{"compound": "TaNbN₂", "space_group": "P-6m2", "method": "r²SCAN", "lowest zone-center optical phonon frequency (negative if imaginary) [cm-1]": 180.0}
{"compound": "Ra₂MgUO₆", "space_group": "Fm-3m", "method": "HSE06", "calculated direct band gap [eV]": 3.86}
{"compound": "indium(III) telluride", "system": "2D form, bilayer, 180° twist, Te on top of Te", "method": "PBE+D3(BJ)", "average DOS within approximately ±0.2 eV of the Fermi level [states/eV per atom]": 0.437, "adhesion energy between the two layers [J/m^2]": 0.219}
{"compound": "ullmannite-type PdSbS", "method": "PBEsol", "bulk modulus B0 [GPa]": 106}
{"compound": "AgCuSn", "space_group": "F-43m", "system": "at the lattice parameters of AgCuAl", "method": "PBEsol", "average DOS within approximately ±0.2 eV of the Fermi level [states/eV per atom]": 0.318, "average Fermi velocity [10⁵ m/s]": 12.75, "direction-averaged Drude plasma frequency [eV]": 9.116, "ρ × λ (directional average) [10⁻¹⁶ Ω m²]": 7.641}
{"compound": "YAc₂ScO₆", "space_group": "R3", "method": "r²SCAN", "low-frequency dielectric constant": 33.7}
{"compound": "AgTiO3", "space_group": "Pbcm", "method": "r²SCAN", "ρ_calc [g/cm^3]": 5.55, "energy relative to competing phases [meV atom⁻¹]": 135, "E_coh per atom [eV/atom]": 5.14}
{"compound": "Pd₃In₂Bi₄", "space_group": "P4/mmm", "method": "r²SCAN", "bulk modulus B0 [GPa]": 51}
{"compound": "germanium diselenide", "space_group": "P-3m1", "system": "2D form, 2-layer", "method": "PBE+D3(BJ)", "cleavage energy Ecl [J/m^2]": 0.39}
{"compound": "Sc₃NiPd₂Al₃", "space_group": "P-62m", "method": "r²SCAN", "bulk modulus B0 [GPa]": 117}
{"compound": "NbMoN₂", "space_group": "P6₃/mmc", "method": "r²SCAN", "ρ_calc [g/cm^3]": 8.64, "E_coh per atom [eV/atom]": 6.30, "DOS at EF [per eV per atom]": 0.28}
{"compound": "cesium silver bismuth bromide double perovskite", "method": "r²SCAN", "ρ_calc [g/cm^3]": 4.83, "energy relative to competing phases [meV atom⁻¹]": -10, "E_coh per atom [eV/atom]": 2.76}
{"compound": "AcMn2As2", "space_group": "I4/mmm", "method": "r²SCAN", "atomic volume [Å³ per atom]": 21.6}
{"compound": "UO2Cl", "space_group": "Cmmm", "method": "r²SCAN+rVV10", "magnetic moment per atom [μB/atom]": 0.00}
{"compound": "tetragonal hafnium dihydride", "system": "+1.6% (001) biaxial strain, out-of-plane dimension fixed", "method": "r²SCAN", "ρ(300 K) [μΩ-cm]": 13.3}
{"compound": "NbPt3", "space_group": "I4/mmm", "expt.": "NbPt3 (P21/m): volume 15.35 Å³/atom (diffraction)", "method": "PBE", "atomic volume [Å³ per atom]": 15.9}